Simulation summary

monoclinic Li2SiTeO6 (space group C2) by PBEsol, harmonic, at constant volume -> PBEsol harmonic phonon heat capacity CV at 298 K 169 J/(mol K)
alpha-CaF2, under 16 GPa by DFT-PBEsol -> lowest q = 0 optical phonon frequency ν_opt (minus sign if imaginary) 346.0 1/cm, coefficient of linear expansion at room temperature averaged over the three principal axes 8.965 ppm/°C, mode-averaged Grüneisen parameter at room temperature 1.420, Cp(300 K) 62.07 J/(mol K), entropy at 298.15 K 55.89 J/(mol K); vs measured: CaF2 (Fm-3m) at ambient pressure: linear thermal expansion coefficient 19.5 10⁻⁶/K (293 K), heat capacity 67.03 J/(mol K), standard entropy 68.5 J/(mol K) (298 K); CaF2 (fluorite, Fm-3m) at ambient pressure: Grüneisen parameter 1.68 (thermodynamic, from thermal expansion, compressibility and specific heat)
AlB2-type VB2 (space group P6/mmm), at 15 GPa by DFT-PBE -> lowest q = 0 optical phonon frequency ν_opt (minus sign if imaginary) 507.8 1/cm, coefficient of linear expansion at room temperature averaged over the three principal axes 4.496 ppm/°C, CTE perpendicular to c at room temperature 2.776 ppm/°C, linear thermal expansion coefficient parallel to the c axis at room temperature 7.938 ppm/°C, mode-averaged Grüneisen parameter at room temperature 1.413, Cp(300 K) 44.01 J/(mol K); vs measured: VB2 (P6/mmm) at ambient pressure: linear thermal expansion coefficient 7.6 10⁻⁶/K, linear thermal expansion coefficient 4.7 10⁻⁶/K (in the basal plane, 300 K, high-temperature X-ray powder diffraction), heat capacity 46.98 J/(mol K) (298 K)
Na2Sr2PbO5 (space group C2) by a learned potential, quasi-harmonic to first order, at constant pressure, on a structure that the potential relaxed and DFT didn't -> heat capacity at constant pressure at 300 K by a learned potential 218 J/(mol K)
rhombohedral InBNSb (space group R3m) by PET-OMAD-S (machine-learned potential) -> entropy at 298.15 K 93.32 J/(mol K)
monoclinic MnO2 (space group P2/m) by PET-OMat, quasi-harmonic to first order, at constant pressure (on a structure that the potential relaxed and DFT didn't) -> heat capacity at constant pressure at 300 K by a learned potential 53.7 J/(mol K); vs measured: MnO2 (phase not stated): heat capacity 54.24 J/(mol K) (298 K)
rhombohedral NaBO2 (space group R-3c), element: Na by r2SCAN, harmonic -> ω_upper/ω_lower of the lowest phonon gap (r2SCAN, 1 if none) 1.23, E_ZPE (r2SCAN) 98.0 meV per atom, harmonic vibrational entropy at 298 K from r2SCAN 72.4 J/(mol K), average vibrational frequency of Na (r2SCAN) 179 1/cm, r²SCAN average force constant of sodium 48 N/m, single-axis r.m.s. atomic displacement √⟨u²⟩ of Na at T = 0 K (r2SCAN meta-GGA) 0.0678 angstrom; vs measured: standard entropy 73.54 J/(mol K) (298 K)
hcp Sc (space group P63/mmc) by PET-OMAD-S (machine-learned potential) -> lowest q = 0 optical phonon frequency ν_opt (minus sign if imaginary) 135.3 1/cm, coefficient of linear expansion at room temperature averaged over the three principal axes 8.464 ppm/°C, mode-averaged Grüneisen parameter at room temperature 0.733, Cp(300 K) 23.98 J/(mol K), entropy at 298.15 K 34.72 J/(mol K); vs measured: linear thermal expansion coefficient 10 10⁻⁶/K, Grüneisen parameter 1.16 (hcp (α), 298 K), heat capacity 25.6 J/(mol K) (298 K), standard entropy 8.28 cal/(mol K) (α, 298 K)
Mg8Pb3Si (space group Pm-3m) by DFT-PBEsol -> coefficient of linear expansion at room temperature averaged over the three principal axes 17.54 ppm/°C, mode-averaged Grüneisen parameter at room temperature 1.477, Cp(300 K) 288.5 J/(mol K), entropy at 298.15 K 421.7 J/(mol K)
TiPt (space group Pnma) by PBEsol, quasi-harmonic to first order, at constant pressure, with the electrons' part, if any (remark: relaxed again to an a axis 11% shorter than its try's) -> PBEsol specific heat at constant pressure at room temperature 48.6 J/(mol K)
monoclinic PdCl2 (space group C2/m) by r2SCAN+rVV10, harmonic, at constant volume -> molar heat capacity at constant volume at 298 K (harmonic, r²SCAN) 68.7 J/(mol K); vs measured: PdCl2 (phase not stated): heat capacity 75.3 J/(mol K) (298.15 K)
cubic Na2S by DFT-PBEsol -> coefficient of linear expansion at room temperature averaged over the three principal axes 25.73 ppm/°C, mode-averaged Grüneisen parameter at room temperature 1.342, Cp(300 K) 72.72 J/(mol K), entropy at 298.15 K 95.73 J/(mol K); vs measured: heat capacity 82.89 J/(mol K), standard entropy 23.4 cal/(mol K) (298 K)